Simulation summary

Formula; Symmetry; Case; Theory; Remark; Result; experimental value
Ga2AlNAs2; I-4m2, tetragonal; -; DFT-PBEsol; -; "G_Hill 46.17 GPa; modulus of elasticity (Hill average) 118.4 GPa; elastic stiffness c11 162.6 GPa; elastic stiffness c12 44.43 GPa; elastic stiffness c13 67.36 GPa; elastic stiffness c33 132.2 GPa"; -
ordered Mg0.5Cd0.5Se; P3m1, trigonal; -; PET-OMAD-S (machine-learned potential); -; "G_Hill 12.69 GPa; modulus of elasticity (Hill average) 34.94 GPa; elastic stiffness c11 65.42 GPa; elastic stiffness c12 42.05 GPa; elastic stiffness c13 34.54 GPa; elastic stiffness c33 73.28 GPa"; -
ZrTaCu2; P-6m2, hexagonal; -; PET-OMAD-S (machine-learned potential); -; "G_Hill 16.82 GPa; modulus of elasticity (Hill average) 48.44 GPa; elastic stiffness c11 144.4 GPa; elastic stiffness c12 142.7 GPa; elastic stiffness c13 98.63 GPa; elastic stiffness c33 240.4 GPa"; -
CaCl2; Fm-3m, cubic; -; DFT-PBEsol; -; "G_Hill 14.90 GPa; modulus of elasticity (Hill average) 40.12 GPa; elastic stiffness c11 95.13 GPa; elastic stiffness c12 17.73 GPa; elastic stiffness c44 6.85 GPa"; -
VNbCP; R3m, rhombohedral; -; MACE-MPA-0 (machine-learned potential); -; "G_Hill 75.81 GPa; modulus of elasticity (Hill average) 199.9 GPa; elastic stiffness c11 321.4 GPa; elastic stiffness c12 114.2 GPa; elastic stiffness c13 137.1 GPa; elastic stiffness c33 243.0 GPa"; -
YNi2Si2; I4/mmm, tetragonal; -; PET-OMAD-S (machine-learned potential); -; "G_Hill 67.97 GPa; modulus of elasticity (Hill average) 175.1 GPa; elastic stiffness c11 230.4 GPa; elastic stiffness c12 67.64 GPa; elastic stiffness c13 106.9 GPa; elastic stiffness c33 216.3 GPa"; -
rhombohedral Al4C3; R-3m; at 20 GPa; PET-OMAD-S (machine-learned potential); -; "G_Hill 117.8 GPa; modulus of elasticity (Hill average) 303.0 GPa; elastic stiffness c11 406.1 GPa; elastic stiffness c12 214.0 GPa; elastic stiffness c13 102.4 GPa; elastic stiffness c33 473.8 GPa"; -
carobbiite (KF); -; at 5 GPa; PET-OMAD-S (machine-learned potential); -; "G_Hill 22.17 GPa; modulus of elasticity (Hill average) 58.84 GPa; elastic stiffness c11 123.6 GPa; elastic stiffness c12 23.41 GPa; elastic stiffness c44 11.92 GPa; Poisson's ratio νH in the Hill approximation 0.327"; "KF (Fm-3m) at ambient pressure: Young's modulus 41 GPa, C12 14.6 GPa (single crystal, 300 K); KF (NaCl structure, Fm-3m) at ambient pressure: C11 65.6 GPa (single crystal, 298 K, adiabatic, ultrasonic), Poisson's ratio 0.275 (polycrystal, 298 K, Voigt-Reuss-Hill average of single-crystal constants, from single-crystal elastic constants); KF (cubic, Fm-3m) at ambient pressure: C44 12.5 GPa (single crystal, 298 K); KF (rocksalt, Fm-3m) at ambient pressure: shear modulus 17 GPa"
Nb3MoN4; P-6m2, hexagonal; -; PET-OMat-S (machine-learned potential); -; "G_Hill 165.9 GPa; modulus of elasticity (Hill average) 424.4 GPa; elastic stiffness c11 523.8 GPa; elastic stiffness c12 229.8 GPa; elastic stiffness c13 198.4 GPa; elastic stiffness c33 579.2 GPa"; -
TiMoGe2; P4mm, tetragonal; -; PET-MAD-S 1.6 (machine-learned potential); -; "G_Hill 86.15 GPa; modulus of elasticity (Hill average) 215.5 GPa; elastic stiffness c11 250.9 GPa; elastic stiffness c12 73.39 GPa; elastic stiffness c13 79.13 GPa; elastic stiffness c33 346.7 GPa"; -
HfZrMo2N4; P-6m2, hexagonal; 1/1 SL; PET-MAD-S 1.6 (machine-learned potential); -; "G_Hill 151.0 GPa; modulus of elasticity (Hill average) 369.4 GPa; elastic stiffness c11 428.0 GPa; elastic stiffness c12 144.3 GPa; elastic stiffness c13 92.08 GPa; elastic stiffness c33 488.9 GPa"; -
NbWCo6; P-6m2, hexagonal; -; MACE-MPA-0 (machine-learned potential); -; "G_Hill 111.8 GPa; modulus of elasticity (Hill average) 291.8 GPa; elastic stiffness c11 418.6 GPa; elastic stiffness c12 169.8 GPa; elastic stiffness c13 154.7 GPa; elastic stiffness c33 449.0 GPa"; -
HgSbO2; R-3m; -; SevenNet-0 (machine-learned potential); doubtful: it relaxed to a cell whose proportions differ from the given one's by over 8%; "G_Hill 8.92 GPa; modulus of elasticity (Hill average) 22.52 GPa; elastic stiffness c11 89.28 GPa; elastic stiffness c12 24.00 GPa; elastic stiffness c13 3.56 GPa; elastic stiffness c33 4.35 GPa"; -
layered LiCoO2; R-3m; -; DFT-PBEsol; -; "G_Hill 92.12 GPa; modulus of elasticity (Hill average) 232.0 GPa; elastic stiffness c11 370.1 GPa; elastic stiffness c12 113.9 GPa; elastic stiffness c13 76.25 GPa; elastic stiffness c33 225.7 GPa"; shear modulus 80 GPa (pulse-echo ultrasound), Young's modulus 191 GPa (nanoindentation)
rutile GeO2; P42/mnm; -; DFT-PBEsol; -; "G_Hill 131.1 GPa; modulus of elasticity (Hill average) 330.2 GPa; elastic stiffness c11 289.4 GPa; elastic stiffness c12 172.1 GPa; elastic stiffness c13 167.5 GPa"; shear modulus 150.8 GPa (rutile structure, 298 K, isotropic average), Young's modulus 378 GPa (tetragonal, isotropic average), C11 337.2 GPa (single crystal, ultrasonics), C12 188.2 GPa (rutile structure, 298 K), C13 187.4 GPa (rutile structure, 298 K)
Cd2MgZnSeTe3; Pm; 1 + 1 superlattice; PET-OMat-S (machine-learned potential); -; "G_Hill 15.33 GPa; modulus of elasticity (Hill average) 40.55 GPa; highest phonon frequency at q = 0 for the cell used in the calculation 255.2 cm⁻¹; Poisson's ratio νH in the Hill approximation 0.323; aggregate compressional wave velocity VP 3.428 km/s; transverse acoustic velocity vT in polycrystalline form 1.754 km/s"; -
CaZnSbF; P4/nmm; -; DFT-PBEsol; -; "G_Hill 14.76 GPa; elastic stiffness c11 122.0 GPa; elastic stiffness c12 22.24 GPa; elastic stiffness c13 37.28 GPa; elastic stiffness c33 75.97 GPa"; -
LiNbO3; P6_3, hexagonal; -; DFT-PBEsol; -; "G_Hill 90.56 GPa; modulus of elasticity (Hill average) 224.0 GPa; elastic stiffness c11 262.4 GPa; elastic stiffness c12 97.91 GPa; elastic stiffness c13 73.69 GPa"; LiNbO3 (R3c): shear modulus 68 GPa, Young's modulus 170 GPa
ordered Ta0.75Nb0.25C; Pm-3m, cubic; -; PET-MAD-S 1.6 (machine-learned potential); -; "G_Hill 136.5 GPa; modulus of elasticity (Hill average) 346.9 GPa; elastic stiffness c11 601.4 GPa; elastic stiffness c12 77.15 GPa; elastic stiffness c44 85.40 GPa; Poisson's ratio νH in the Hill approximation 0.271"; -
c-BN; -; -; SevenNet-0 (machine-learned potential); -; "G_Hill 237.9 GPa; modulus of elasticity (Hill average) 588.8 GPa; elastic stiffness c11 585.8 GPa; elastic stiffness c12 268.0 GPa; elastic stiffness c44 311.8 GPa; Poisson's ratio νH in the Hill approximation 0.238"; shear modulus 405 GPa (cubic, polycrystal, 298 K, binderless sintered, grain size 2-12 um), Young's modulus 847 GPa (cubic), C11 820 GPa (cubic (c-BN)), C12 190 GPa (cubic (c-BN)), C44 480 GPa (cubic), Poisson's ratio 0.121 (cubic, 298 K, isotropic aggregate average from single-crystal elastic constants)
KTaO3; Pm-3m; -; DFT-PBEsol; -; "G_Hill 128.8 GPa; modulus of elasticity (Hill average) 319.1 GPa; highest phonon frequency at q = 0 for the cell used in the calculation 919.2 cm⁻¹; Poisson's ratio νH in the Hill approximation 0.239; aggregate compressional wave velocity VP 7.321 km/s; transverse acoustic velocity vT in polycrystalline form 4.287 km/s"; shear modulus 124 GPa, Young's modulus 316 GPa, Poisson's ratio 0.27
NaInSe2; R-3m, rhombohedral; -; DFT-PBEsol; -; "G_Hill 25.11 GPa; modulus of elasticity (Hill average) 62.82 GPa; elastic stiffness c11 88.16 GPa; elastic stiffness c12 29.82 GPa; elastic stiffness c13 22.23 GPa"; -
AgZnPS4; I-4, tetragonal; -; PET-OMat-S+D3(BJ) (machine-learned potential); -; "G_Hill 14.01 GPa; modulus of elasticity (Hill average) 37.56 GPa; elastic stiffness c11 53.80 GPa; elastic stiffness c12 24.29 GPa; elastic stiffness c13 37.12 GPa; elastic stiffness c33 53.99 GPa"; -
B1 MgSe; -; -; DFT-r2SCAN; -; "G_Hill 46.96 GPa; modulus of elasticity (Hill average) 114.2 GPa; elastic stiffness c11 126.0 GPa; elastic stiffness c12 37.60 GPa; elastic stiffness c44 48.90 GPa"; -
Si3GeO8; Immm; -; PET-OMAD-S (machine-learned potential); -; "G_Hill 185.2 GPa; modulus of elasticity (Hill average) 451.6 GPa; highest phonon frequency at q = 0 for the cell used in the calculation 893.0 cm⁻¹; GeO2–SiO2 mixing energy (P42/mnm endmembers as reference) 18.85 meV atom⁻¹; Poisson's ratio νH in the Hill approximation 0.219; aggregate compressional wave velocity VP 10.38 km/s"; -
Ti2CuAg; P4/mmm, tetragonal; -; EAM (force field); -; "G_Hill 33.05 GPa; modulus of elasticity (Hill average) 90.18 GPa; elastic stiffness c11 164.2 GPa; elastic stiffness c12 67.63 GPa; elastic stiffness c13 103.3 GPa; elastic stiffness c33 121.1 GPa"; -
ordered Sc0.5Al0.5N; R-3m, rhombohedral; [0001], [11-20] shear strain component = +2.25%; DFT-PBEsol; -; "G_Hill 160.4 GPa; modulus of elasticity (Hill average) 391.2 GPa; E_strain 2.211 meV atom⁻¹; shear stress 3.237 GPa; Poisson's ratio νH in the Hill approximation 0.219"; -
WMoC; I-4m2, tetragonal; -; PET-OMAD-S (machine-learned potential); -; "G_Hill 136.5 GPa; modulus of elasticity (Hill average) 353.3 GPa; elastic stiffness c11 597.8 GPa; elastic stiffness c12 139.8 GPa; elastic stiffness c13 186.3 GPa; elastic stiffness c33 385.9 GPa"; -
rock-salt CsBr; Fm-3m, cubic; -; DFT (LDA); -; "G_Hill 6.49 GPa; modulus of elasticity (Hill average) 17.25 GPa; elastic stiffness c11 41.56 GPa; elastic stiffness c12 4.36 GPa; elastic stiffness c44 2.61 GPa"; "CsBr (CsCl structure, Pm-3m): shear modulus 8.84 GPa (293 K, Hill average of single-crystal constants, ultrasonic pulse); CsBr (Pm-3m): Young's modulus 22 GPa"
AuCd-type MoIr; -; -; PET-OMAD-S (machine-learned potential); -; "G_Hill 159.8 GPa; modulus of elasticity (Hill average) 408.3 GPa; Poisson's ratio νH in the Hill approximation 0.278; aggregate compressional wave velocity VP 5.615 km/s; transverse acoustic velocity vT in polycrystalline form 3.114 km/s; Debye characteristic temperature from elastic data 423.3 K"; -
GaBPSb; P3m1, trigonal; under uniaxial strain of -1.5% in the [0001] direction; DFT-PBEsol; -; "G_Hill 65.79 GPa; modulus of elasticity (Hill average) 161.1 GPa; elastic stiffness c11 195.8 GPa; elastic stiffness c12 51.50 GPa; elastic stiffness c13 32.52 GPa"; -
Mg2Zn2SnSiO8; Imm2, orthorhombic; -; rigid-ion Morse (force field); -; "G_Hill 52.41 GPa; modulus of elasticity (Hill average) 140.9 GPa; highest phonon frequency at q = 0 for the cell used in the calculation 905.6 cm⁻¹; MgZnSiO4–MgZnSnO4 mixing energy (Imma endmembers as reference) 28.93 meV atom⁻¹; Poisson's ratio νH in the Hill approximation 0.344; aggregate compressional wave velocity VP 6.591 km/s"; -